DFT results

We ran band-to-band tunnelling in the simulated diode, from HSE06-matched PBE bands on a 0.66 µm, 1×10¹⁵ cm⁻³ doped Al3InP4 layer (remark: an upper limit) and found that its base-10 logarithm of the tunnel current density at breakdown is -20 A/cm².
When B6S (space group R-3m) is calculated with HSE, the computed electronic band gap is 2.1 eV.
We ran r²SCAN+rVV10 on half-Heusler YNiSb and found that its heat of formation is -1.0 eV per atom.
When trigonal strontium ruthenium oxide SrRu2O6 (space group P-31m) is calculated with r²SCAN, the ρ is 5.17 g/cc, the decomposition energy ΔE_d (compound minus competing phases) is -48 meV atom⁻¹ and the cohesive energy is 5.16 eV per atom.
We ran GGA-PBEsol on rock-salt SnAs (space group Fm-3m) and found that its density of states within about 0.2 eV of the Fermi energy is 0.319 states/eV per atom, its average v_F is 14.83 10⁵ m/s, its direction-averaged Drude plasma frequency is 8.916 eV and its direction-averaged ρλ is 9.248 10⁻¹⁶ Ω m².
When rock-salt BaTe (space group Fm-3m) (-0.75% uniaxial strain along [001]) is calculated with PET-MAD-S 1.6 (machine-learned potential), the strain energy is 0.534 meV atom⁻¹ and the axial stress under uniaxial loading (tensile positive) is -0.540 GPa.
When trigonal strontium magnesium arsenide Sr2Mg7As6 (space group P-3m1) is calculated with HSE, the computed electronic band gap is 1.7 eV.
We ran rSCAN on a (010)-oriented ferroelectric orthorhombic HfO2 surface (5.1 Å film) and found that its computed minimum direct band gap is 4.005 eV. In the lab, bulk HfO2 (monoclinic, P21/c) shows a smallest direct gap of 5.61 eV (powder, 300 K, diffuse reflectance).
We ran r²SCAN on hexagonal sodium lithium magnesium chloride Na3Li4Mg3Cl13 (space group P63) and found that its high-frequency dielectric constant ε_∞ is 2.36, its frequency of the softest optical mode at the Brillouin-zone center is 41 cm-1, its highest phonon frequency at Γ with the non-analytical term correction is 458 cm-1 and its mean polar phonon frequency is 111 cm-1.
We ran isotropic Eliashberg theory in PBEsol on PdSbTe (space group P213) and found that its superconducting critical temperature T_c from the isotropic Eliashberg equations is 0.0 K. In the lab, PdSbTe (phase not stated) shows a superconducting temperature of 1.2 K.
We ran LAK on Sn5Si3 (space group P3m1) (+0.75% biaxial strain in the (0001) plane) and found that its density of states within about 0.2 eV of the Fermi energy is 0.106 states/eV per atom.
When monoclinic thallium yttrium sulfide Tl5YS4 (space group P2/m) is calculated with r²SCAN+rVV10, the heat of formation is -0.9 eV per atom.
When CsYMgF6 (space group Imma) is calculated with r²SCAN, the mean atomic volume is 18 A^3/atom.
When trigonal Ni-Ga compound Ni2Ga3 (space group P-3m1) (double counting: fixed, kelvin: 600) is calculated with PBEsol+DMFT at 600 K with a fixed double counting, paramagnetic, the DMFT-calculated electronic gap of the paramagnet is 0.0 eV, the DMFT quasiparticle mass enhancement m*/m_b is 1.2, the γ_DMFT per f.u. is 3.9 mJ/(mol K²), the largest dynamically screened local magnetic moment along a single axis in the paramagnetic phase (DMFT) is 0.0 μB and the maximum DMFT instantaneous local moment √⟨m_z²⟩ is 0.97 μB.
We ran DFT-LDA on tetragonal AlB2P2As (space group I-4m2) and found that its wavenumber of the lowest-lying optical phonon at the Brillouin zone centre (negative if imaginary) is 149.4 cm-1.
We ran r²SCAN on trigonal Sr-La-Mn compound Sr8LaMn (space group P-3m1) and found that its maximum local magnetic moment is 3.37 μB, its μ_0M_s is 0.02 T, its abs((N_↑ − N_↓)/(N_↑ + N_↓)) at E_F is 27 % and its lowest energy among non-FM spin configurations, referenced to FM is -197 meV per magnetic atom.
When orthorhombic barium bismuth sulfide BaBi2S4 (space group Pnma) is calculated with r²SCAN, the ρ is 5.90 g/cc, the decomposition energy ΔE_d (compound minus competing phases) is -56 meV atom⁻¹ and the cohesive energy is 3.69 eV per atom.
When SnGeSi2O8 (space group Imm2) (+2.4% biaxial strain in the (100) plane) is calculated with rigid-ion Morse (force field), the strain energy is 16.05 meV atom⁻¹ and the mean in-plane stress (negative in compression) is 10.41 GPa.
When rhombohedral potassium copper arsenide K3Cu3As2 (space group R-3m) is calculated with r²SCAN+rVV10, the mean atomic volume is 24 A^3/atom.
When trigonal SrAlSiH (space group P3m1) (-2.25% biaxial strain in the (0001) plane) is calculated with GW (G0W0@PBE), the computed electronic band gap is 1.1 eV. When unstrained SrAlSiH (P3m1) is measured, the optical gap is 0.63 eV (at an unstated temperature, by optical absorption).
When marshite (CuI) is calculated with GW (G0W0@PBE), the computed minimum direct band gap is 2.029 eV. In the lab, it shows a band gap of 2.95 eV.
We ran r²SCAN, of the electrons alone on pyrite-type OsS2 and found that its optical index n is 3.826 and its linear birefringence is 0.000.
We ran r²SCAN+U on NiRhF7 (space group Imma) and found that its mean atomic volume is 14 A^3/atom.
We ran r²SCAN+rVV10 on ZnSiN2 (space group R3m) and found that its mean atomic volume is 10 A^3/atom.
When cubic mercury gallium oxide HgGa2O4 (space group Fd-3m) is calculated with r²SCAN+rVV10, the bulk modulus is 181 GPa.
When rhombohedral lead magnesium oxide PbMgO3 (space group R3c) is calculated with HSE, the HSE06 bulk modulus is 141 GPa, the shear modulus calculated with the HSE06 hybrid functional is 75 GPa and the HSE06 Young's modulus is 191 GPa.
When Fe2Mo3O12 (space group Imm2) is calculated with r²SCAN+U, the maximum local magnetic moment is 4.01 μB, the μ_0M_s is 0.00 T and the lowest energy among non-FM spin configurations, referenced to FM is -4 meV per magnetic atom. Measurements on Fe2Mo3O12 (P21/c) find an ordered moment of 4.34 μB (for Fe, neutron diffraction).
When hexagonal hafnium tungsten ruthenium carbide HfWRuC (space group P-6m2) is calculated with r²SCAN, the mean atomic volume is 14 A^3/atom.
We ran GGA-PBEsol on tetragonal ordered Cd0.5Zn0.5O (space group P4/mmm) and found that its a is 3.200 Å, its length of lattice vector c is 4.511 Å, its ρ is 7.539 g/cc, its mean NN distance is 2.256 Å and its shortest nearest-neighbor distance is 2.256 Å.
We ran r²SCAN on full-Heusler Co2MnAl and found that its ρ is 7.31 g/cc, its cohesive energy is 4.42 eV per atom and its density of states at the Fermi level is 0.41 per eV per atom.
We ran r²SCAN+rVV10 on monoclinic potassium thallium actinium selenide K2TlAc3Se6 (space group C2/m) and found that its ρ is 5.87 g/cc, its decomposition energy ΔE_d (compound minus competing phases) is 11 meV atom⁻¹ and its cohesive energy is 4.60 eV per atom.
We ran DFT-LDA on hexagonal lanthanum platinum boride LaPt6B4 (space group P6/mmm) and found that its heat of formation is -0.4 eV per atom.